MoSi3C4 (space group P3m1); optB88-vdW (remark: doubtful: it includes the strain energy of another functional's geometry); formation enthalpy -0.03 eV per atom
amorphous Al95Sr5 oxide; r2SCAN+rVV10 (remark: a learned potential made the glass); mass density 3.324 g/cm³; modulus of elasticity 162.265 GPa; mean coordination of the cations 4.812; average bond distance 1.880 Å; formation energy -3.236 eV per atom
triclinic CuNbO₃ (space group P-1, no. 2); the learned potential PET-MAD, at its own relaxed structure and not DFT's; volume after relaxation with a machine learning potential 13.55 Å^3/atom; MLIP formation energy (MLIP-relaxed structures) -2.147 eV per atom; ΔE_MLIP vs. competing phases (all phases MLIP-relaxed) 18 meV per atom; vs lab value: CuNbO3 (C2/m): volume 13.54 Å³/atom (diffraction)
tetragonal AuInTe₂ (space group I-42m, no. 121), holes; HSE06 + spin-orbit coupling; maximum power factor per unit relaxation time (PF/τ) at room temperature 17 ×10¹⁰ W/(m K² s); maximum power factor per unit relaxation time (PF/τ) at 600 K 34 ×10¹⁰ W/(m K² s); maximum power factor per unit relaxation time (PF/τ) at 900 K 43 ×10¹⁰ W/(m K² s)
Ta2VMoGa2 (space group P-4m2), on the lattice of Hf2VMoGa2; HSE06 hybrid DFT (remark: without LO-TO splitting); highest Γ-point phonon frequency 280 cm⁻¹
tetragonal Ti₂MoNi₉ (space group P4/mmm, no. 123); r2SCAN meta-GGA; DOS at E_F 0.64 per eV per atom
monoclinic CoMnO₄ (space group C2/m, no. 12); r2SCAN+U+rVV10; CBM effective mass 1.10 m₀
trigonal SrMgCu₂Si₂ (space group P-3m1, no. 164); r2SCAN meta-GGA; L* value 67; colour parameter a* -2; colour coordinate b* -9; colour coordinate C* (CIELAB) 9
ThAuSi (space group P-6m2); r2SCAN meta-GGA; interband ε_2 at 3 eV 12; interband ε_2 at 5 eV 11
tetragonal TaNbVRu (space group P4mm, no. 99); r2SCAN meta-GGA; ρ × λ (worst axis) 15.8 ×10⁻¹⁶ Ω m²
rhombohedral Li₂TlSbBr₆ (space group R-3, no. 148); r2SCAN+rVV10+SOC; formation enthalpy -1.29 eV per atom
Cu₂SiSe₃(010)/Cu₂S(100) stack; r2SCAN+rVV10 with HSE06 band edges; valence band offset ΔE_v (positive if lower in Cu₂S) 0.137 eV; conduction band offset ΔE_c (positive if lower in Cu₂S) 0.233 eV
Ta3B4 (space group Immm); r2SCAN meta-GGA; elastic tensor component C44 262 GPa; elastic tensor component C55 210 GPa; elastic tensor component C66 266 GPa
rhombohedral Pr₂NiCoO₆ (space group R-3, no. 148); r2SCAN+U; site-projected moment m(Ni), neglecting 4f moments 1.53 μB; site-projected moment m(Co), neglecting 4f moments 1.43 μB
rhombohedral Sc₈PTe₄S₃ (space group R-3m, no. 166); r2SCAN meta-GGA; Sc 3d PDOS at E_F (states/eV/Sc atom) 0.63; P 3p PDOS at E_F (states/eV/P atom) 0.033; Te 5s PDOS at E_F (states/eV/Te atom) 0.004; Te 5p PDOS at E_F (states/eV/Te atom) 0.060; S 3p PDOS at E_F (states/eV/S atom) 0.026
AgF2 (space group I4/mcm), (100) surface, 8.3 Å film; DFT (PBEsol); surface electron affinity (EA) 7.18 eV
orthorhombic Zr₂Ti₂IrCu (space group Pmm2, no. 25), superlattice period 2 + 2; HISS; N(E) within ~0.4 eV of E_F 0.494 states/eV per atom
triclinic MgV₃O₆ (space group P1, no. 1); r2SCAN+U and HSE06; highest infrared-active longitudinal optical mode frequency 776 cm⁻¹
Ta₃La on a HfSiO₄ substrate; r2SCAN meta-GGA (remark: a learned potential made the glass); vacuum work function of the separated metal slab 2.572 eV; unrelaxed work of separation 1.759 J/m^2
Ba13Sn8Si6As22 (space group I-42m); r2SCAN+rVV10; CBM effective mass 0.85 m₀
triclinic FeGe₄P₄ (space group P1, no. 1); HSE06 hybrid DFT; high-frequency relative permittivity 14.2; optical index n 3.76; n_max − n_min 0.202; below-gap reflectance 0.336; electronic polarizability 30.3 Å³ per formula unit
orthorhombic NbAuLi (space group Cmme, no. 67), at 3 GPa; HISS; calculated energy gap 0.00 eV
tetragonal Sr₄Cr₂C (space group I4₁/amd, no. 141); DFT (PBEsol) (remark: not the ground state); N(E) within ~0.4 eV of E_F 0.893 states/eV per atom; spin polarisation in the vicinity of the Fermi level 2.34 %; maximum site-projected spin moment 4.069 μB
HgZnAs4 (space group P1); r2SCAN+rVV10; net magnetic moment μ 0.00 μ_B/atom
orthorhombic Ca₃MgTe₄ (space group Cmmm, no. 65), (0 1 0) facet, Ca₂Te₂-terminated, with CaMgTe₂ beneath, from the bulk band edges; r2SCAN+rVV10; surface electron affinity (EA) 2.47 eV
monoclinic La₃ONS₂ (space group C2/m, no. 12), v_La defect, on the 4i (0.2, 0, 0.67) site; DD-RSH-CAM; E(3-/2-) - E_VBM 1.94 eV; E_CBM - E(3-/2-) 1.48 eV
Cs2PaSeI5 (space group I4mm); r2SCAN+rVV10; energy above the ground-state hull 18 meV per atom; cohesive energy (E_coh) 3.51 eV per atom; ρ 5.10 g/cm³; ΔH_f (incl. SOC) -1.469 eV per atom
monoclinic Sr₂SbO₂Se₂ (space group C2/m, no. 12); r2SCAN meta-GGA; number of 5s electrons per antimony atom in filled states 1.5; Sb 5s-band center vs. E_F (occupied states) -8.40 eV; number of 5p electrons per antimony atom in filled states 1.7; Sb 5p-band center vs. E_F (occupied states) -4.98 eV; number of 2p electrons per oxygen atom in filled states 5.2; O 2p-band center vs. E_F (occupied states) -3.41 eV
rhombohedral Sc₄NiPt₂Co (space group R-3m, no. 166); r2SCAN meta-GGA; ρ 8.582 g/cm³; mean NN distance 2.770 Å; length of lattice vector a 4.548 Å; c 22.28 Å; mean bond length between the Co site and its 8 nearest neighbours 2.778 Å
hexagonal Ca₂V₃O₈ (space group P6₃, no. 173); r2SCAN+U and HSE06; highest infrared-active longitudinal optical mode frequency 788 cm⁻¹
triclinic KBaCo₂Br₈ (space group P-1, no. 2); HSE06 hybrid DFT; max. abs. magnetic moment per Co atom (within atomic spheres) 2.62 μB; max. abs. magnetic moment per Br atom (within atomic spheres) 0.14 μB
monoclinic CoNi₅Pt₂ (space group C2/m, no. 12); r2SCAN meta-GGA; net magnetic moment μ 0.83 μ_B/atom